{"compound": "SrLa2Mn2O7", "space_group": "I4/mmm", "method": "r²SCAN+U", "energy above the ground-state hull [meV per atom]": 5, "DOS at EF [per eV per atom]": 0.08, "γ_band [mJ/(mol K²)]": 2.3, "theoretical density [g/cm³]": 6.24}
{"compound": "GaSi3C3N", "space_group": "R3m, #160", "method": "a learned potential, harmonic, on a structure that the potential relaxed and DFT didn't", "ω_upper/ω_lower of the lowest phonon gap (MLIP, 1 if none)": 1.02, "vibrational zero-point energy calculated with a machine learning force field [meV per atom]": 105.1, "harmonic lattice entropy at 298 K from ML force field phonons [J/(mol K)]": 79.2}
{"compound": "La2Pt6ZnB", "space_group": "R-3m, #166", "method": "r2SCAN", "energy above the ground-state hull [meV per atom]": 14, "E_coh [eV atom⁻¹]": 5.92, "DOS at EF [per eV per atom]": 0.28, "γ_band [mJ/(mol K²)]": 6.6, "theoretical density [g/cm³]": 13.74, "formation energy E_f calculated with spin–orbit coupling (SOC) [eV atom⁻¹]": -0.925}
{"compound": "Y6Mn2In", "space_group": "Immm, #71", "method": "r2SCAN", "energy above the ground-state hull [meV per atom]": 42, "E_coh [eV atom⁻¹]": 3.88, "DOS at EF [per eV per atom]": 0.83, "γ_band [mJ/(mol K²)]": 17.64, "theoretical density [g/cm³]": 5.06}
{"compound": "CoNi2Si3P6", "space_group": "C2, #5", "method": "PBEsol+DMFT", "Sommerfeld coefficient γ [mJ/(mol K²)]": 19.44}
{"compound": "Fe4Pd15Sn", "space_group": "P4/mmm, #123", "method": "r2SCAN", "energy above the ground-state hull [meV per atom]": 10, "E_coh [eV atom⁻¹]": 4.39, "DOS at EF [per eV per atom]": 0.41, "γ_band [mJ/(mol K²)]": 19.4, "theoretical density [g/cm³]": 10.93, "formation energy E_f calculated with spin–orbit coupling (SOC) [eV atom⁻¹]": -0.213}
{"compound": "LaAu2Si2", "space_group": "I4/mmm, #139", "system": "element: Au", "method": "r²SCAN, harmonic, at constant volume", "lattice specific heat at 298 K in the harmonic approximation (r2SCAN) [J/(mol K)]": 117.0}
{"compound": "La2Sc2O", "space_group": "P4/mmm, #123", "method": "r2SCAN", "energy above the ground-state hull [meV per atom]": 3, "E_coh [eV atom⁻¹]": 5.03, "DOS at EF [per eV per atom]": 0.65, "γ_band [mJ/(mol K²)]": 7.60, "theoretical density [g/cm³]": 5.27}
{"compound": "Y2CuS4", "space_group": "P2_1/m, #11", "method": "r2SCAN", "energy above the ground-state hull [meV per atom]": 92, "E_coh [eV atom⁻¹]": 5.13, "DOS at EF [per eV per atom]": 0.08, "γ_band [mJ/(mol K²)]": 1.26, "theoretical density [g/cm³]": 4.47}
{"compound": "La2Ir3PdAl4", "space_group": "P-4m2, #115", "method": "r2SCAN", "energy above the ground-state hull [meV per atom]": 9, "E_coh [eV atom⁻¹]": 5.71, "DOS at EF [per eV per atom]": 0.61, "γ_band [mJ/(mol K²)]": 14.3, "theoretical density [g/cm³]": 9.34, "formation energy E_f calculated with spin–orbit coupling (SOC) [eV atom⁻¹]": -0.930}
{"compound": "rock-salt InTe", "method": "PBEsol", "coefficient of linear expansion at 300 K averaged over the three principal axes [ppm/°C]": 19.93, "Grüneisen parameter at 300 K": 2.053, "heat capacity at constant pressure (300 K) [J/(mol K)]": 51.62, "298.15 K entropy [J/(mol K)]": 99.88, "experiment": "InTe (I4/mcm): heat capacity = 50.68 J/(mol K) (298.15 K, adiabatic calorimetry), standard entropy = 25.26 cal/(mol K) (298 K)"}
{"compound": "SrPdF5", "space_group": "C2/c, #15", "method": "r2SCAN", "phonon entropy Sph(50 K) [J/(mol K)]": 25.9, "phonon entropy Sph(100 K) [J/(mol K)]": 69.3, "phonon entropy Sph(200 K) [J/(mol K)]": 145.6, "phonon entropy Sph(298 K) [J/(mol K)]": 202.3, "phonon entropy Sph(600 K) [J/(mol K)]": 315.0, "phonon entropy Sph(1000 K) [J/(mol K)]": 401.8}
{"compound": "HfZrMnRh", "space_group": "F-43m, #216", "method": "r2SCAN", "energy above the ground-state hull [meV per atom]": 113, "E_coh [eV atom⁻¹]": 5.61, "DOS at EF [per eV per atom]": 0.30, "γ_band [mJ/(mol K²)]": 2.84, "theoretical density [g/cm³]": 10.69, "formation energy E_f calculated with spin–orbit coupling (SOC) [eV atom⁻¹]": -0.431}
{"compound": "La2Pt9In", "space_group": "Cmmm, #65", "method": "r2SCAN", "energy above the ground-state hull [meV per atom]": 0.0, "E_coh [eV atom⁻¹]": 5.99, "DOS at EF [per eV per atom]": 0.51, "γ_band [mJ/(mol K²)]": 14.4, "theoretical density [g/cm³]": 15.54, "formation energy E_f calculated with spin–orbit coupling (SOC) [eV atom⁻¹]": -0.840}
{"compound": "Ca2Ni2Ga3", "space_group": "C2/m, #12", "method": "r2SCAN", "energy above the ground-state hull [meV per atom]": 33, "E_coh [eV atom⁻¹]": 3.64, "DOS at EF [per eV per atom]": 0.37, "γ_band [mJ/(mol K²)]": 6.09, "theoretical density [g/cm³]": 5.30}
{"compound": "Sc5Sn3S", "space_group": "P6_3/mcm, #193", "method": "r2SCAN", "energy above the ground-state hull [meV per atom]": 0.0, "E_coh [eV atom⁻¹]": 4.77, "DOS at EF [per eV per atom]": 0.55, "γ_band [mJ/(mol K²)]": 11.61, "theoretical density [g/cm³]": 5.21, "formation energy E_f calculated with spin–orbit coupling (SOC) [eV atom⁻¹]": -1.116}
{"compound": "Zr4PdAu", "space_group": "P4/mmm, #123", "method": "PBEsol+DMFT", "Sommerfeld coefficient γ [mJ/(mol K²)]": 7.518}
{"compound": "BiTeSe3", "space_group": "P21/m", "method": "r²SCAN+rVV10", "energy above the ground-state hull [meV per atom]": 127, "E_coh [eV atom⁻¹]": 2.73, "DOS at EF [per eV per atom]": 0.30, "γ_band [mJ/(mol K²)]": 3.50, "theoretical density [g/cm³]": 6.12, "formation energy E_f calculated with spin–orbit coupling (SOC) [eV atom⁻¹]": -0.051}
{"compound": "Ti2NbAl2", "space_group": "P2_1/m, #11", "method": "PET-OMat, harmonic, at constant volume, on a structure that the potential relaxed and DFT didn't", "constant-volume heat capacity CV at 298 K (MLIP, harmonic approximation) [J/(mol K)]": 112.5}
{"compound": "Mn8FeCoGa2", "space_group": "P-1, #2", "method": "PBEsol+DMFT", "Sommerfeld coefficient γ [mJ/(mol K²)]": 129.8}
{"compound": "amorphous Si76Al24 oxynitride with 57% N", "method": "r²SCAN+rVV10", "remark": "a learned potential made the glass", "vibrational entropy at 300 K [k_B per atom]": 1.37, "zero-point energy [meV per atom]": 106}
{"compound": "RuAl6Ge2", "space_group": "P-62m, #189", "method": "r2SCAN", "energy above the ground-state hull [meV per atom]": 91, "E_coh [eV atom⁻¹]": 4.13, "DOS at EF [per eV per atom]": 0.25, "γ_band [mJ/(mol K²)]": 5.31, "theoretical density [g/cm³]": 4.59}
{"compound": "CsK2As", "space_group": "Fm-3m, #225", "method": "r²SCAN+rVV10, harmonic", "r2SCAN first phonon gap ω_top/ω_bottom (no gap = 1)": 1, "zero-point energy (r2SCAN) [meV per atom]": 16.1, "entropy of lattice vibrations at 298 K at the r2SCAN level [J/(mol K)]": 201.6}
{"compound": "Zn4Ta2O9", "space_group": "P-3c1, #165", "method": "r2SCAN", "phonon entropy Sph(50 K) [J/(mol K)]": 24, "phonon entropy Sph(100 K) [J/(mol K)]": 88, "phonon entropy Sph(200 K) [J/(mol K)]": 218, "phonon entropy Sph(298 K) [J/(mol K)]": 324, "phonon entropy Sph(600 K) [J/(mol K)]": 552, "phonon entropy Sph(1000 K) [J/(mol K)]": 735}